DFT results

Compound  Space group  Theory  Remark  Result  lab value
EuMn2O3  P-3m1  r2SCAN+U  -  absolute value of the nuclear quadrupole coupling constant of manganese 12.7 MHz; Mn NQR frequency ν_NQR (highest line) 3.80 MHz  -
W(110)/corundum-structured Al2O3(0001) interface  -  r2SCAN+rVV10  -  equilibrium interface separation deq 2.25 Å  -
rhombohedral BiFeO3  R3c  HSE06  -  cell volume per atom 12.6 Å3/atom  volume 12.36 Å³/atom (296 K, diffraction)
Co5Ni3Al18  Cm  r2SCAN  -  46 component of the elastic stiffness tensor in Voigt notation -8.1 GPa  -
GaMg2CuS4  No. 121  a hybrid's calculation of manganese's light (HSE06 ΔSCF on r2SCAN+U's structure, scaled to measurement)  -  Eem(Mn²⁺) 2.11 eV  -
Ir2EuGeSi  No. 107  r2SCAN  -  magnetic moment on the europium atom 6.72 μB  -
C8H9FN2O3  P-1  LDA  doubtful  average electron effective mass 4.32 m_0  -
ZnFeZr6  No. 139  r2SCAN  -  plasma frequency 2.89 eV; RMS Fermi velocity 2.96 ×10⁵ m/s; product of electrical resistivity ρ and carrier mean free path λ 18.5 ×10⁻¹⁶ Ω m²; lowest free-carrier plasma energy 2.09 eV; plasma frequency along the direction where it is highest 3.21 eV; electrical resistivity times electron mean free path (ρ·λ) for transport along the best axis 14.8 ×10⁻¹⁶ Ω m²  -